Calculated properties

Pt2 Si2 Tm1(112) surface [I4/mmm] by r2SCAN => surface energy 1.39 J/m²
O8 Si1 V3 [I222] by PBE+U => magnetization M 0.25 μB/atom
antifluorite sodium telluride, pressure: 6 GPa by PBEsol (remark: doubtful) => mh* (harmonic average over directions) 0.595 m_0
GaGe2Br4Cl3 [P-1] by r²SCAN+D4 => E_latt 201.0 kJ mol⁻¹
Sb2STe2 [R3m] by PBE+D3(BJ) (remark: doubtful) => conduction-band effective mass 0.11 m_0
B2 MgTl by LDA => elastic constant C44 9.23 GPa, Poisson's ratio (Voigt–Reuss–Hill average) 0.435, aggregate compressional wave velocity VP 2.503 km/s, aggregate shear-wave velocity VS 0.847 km/s, elastic Debye temperature θD 101.1 K
Ge2 K1 Te2 Zr2 [I4/mmm] by r2SCAN => theoretical band gap 0.00 eV
LiYFeH6 [F-43m] by r2SCAN => mean atomic volume 8.1 Å3/atom
Lu3 O12 Sb5 [I-43m] by r²SCANh => theoretical smallest valence-to-conduction band separation at the same k-point 4.27 eV, theoretical Eg (with SOC) 4.24 eV, ρ_calc 7.30 g/cm^3, ΔE vs. competing phases -35 meV/atom
B3 Mo1 Ti1 [Cmcm] by r2SCAN => ρ_calc 6.36 g/cm^3, ΔE vs. competing phases 16 meV/atom, atomisation energy per atom 6.64 eV atom⁻¹, total density of states (TDOS) at EF 0.30 per eV per atom
K2YGaTe4 [P-1] by HSE06 => theoretical band gap 1.89 eV
zinc-blende cadmium sulfide, pressure: 2 GPa by PBEsol => mean atomic volume 24.1 Å3/atom; vs measured: CdS (F-43m) at ambient pressure: volume = 24.81 Å³/atom (diffraction)